Formula	Symmetry	System	Functional	Result	experimental value
C12H17N3O3	P-1	-	r²SCAN+rVV10 shifted to the HSE06 gap	RI (long-wavelength limit) 1.84; ε∞ 3.38; real refractive index (589 nm) 2.01; Δn (long-wavelength limit) 0.552; birefringence Δn at 589 nm 0.914; photon energy hν at the 1 per micron onset of direct absorption 2.78 eV	-
IrHfBiO6	#163	at T = 600 K	r2SCAN meta-GGA	lattice heat conductivity 1.3 W/(m·K); kL (no isotope scattering) 1.3 W/(m·K); lattice contribution to the thermal conductivity with 100 nm grains 1.2 W/(m·K); lattice thermal diffusivity 0.46 mm²/s; CV 2.90 MJ/(m³ K); heat-capacity-weighted mean anharmonic linewidth relative to frequency (%) 6.6	-
C3H8Cl4N2O2W	P21/c	-	r²SCAN+rVV10	energy above hull (E_hull) 183 meV atom⁻¹; cohesive energy of the solid 4.23 eV per atom; ρ_calc 2.78 g cm⁻³; formation enthalpy with spin-orbit coupling -0.691 eV per atom	-
titania-II	-	(001) biaxial strain, ε = -1%	HSE06 hybrid DFT	theoretical band gap 4.17 eV	TiO2 (Pbcn): optical gap 3.18 eV (nanostructure, roughly, taken as an indirect gap, at an unstated temperature, by EELS and diffuse reflectance, on a nanocrystalline powder)